DFT results

zirconium cobalt (Cmcm), no spin by r2SCAN meta-GGA → energy of formation -0.18 eV/atom; vs experiment: ZrCo (Pm-3m): formation enthalpy = -71.6 kJ/mol (298 K, direct synthesis calorimetry)